Simulation summary

crystal & symmetry & system & experiment & functional & volume [Å³/atom] \\
\hline
tetragonal SrSnP & P4/nmm & - & - & optB86b-vdW & 28.2 \\
tetragonal LiNbSiAs & P4/nmm & - & - & r2SCAN & 15.3 \\
orthorhombic VFe$_{2}$B$_{2}$ & Pmm2 & - & - & r2SCAN & 9.3 \\
monoclinic SrPd$_{2}$Bi$_{2}$ & P2$_{1}$/m & - & - & r2SCAN+rVV10 & 25.1 \\
wurtzite ZnS & P6$_{3}$mc & (0001) plane strained biaxially by +2% & unstrained ZnS (P63mc): volume = 19.81 Å³/atom (diffraction) & PET-OMat-S+D3(BJ) (machine-learned potential) & 20.0 \\
Ra11Sb4Se5 & C2/m & - & - & r2SCAN & 46.1 \\
monoclinic CuCr$_{2}$O$_{7}$ & C2/c & - & - & r2SCAN+U & 14.3 \\
tetragonal YbB$_{2}$C$_{2}$ & P4/mbm & - & - & r2SCAN & 10.2 \\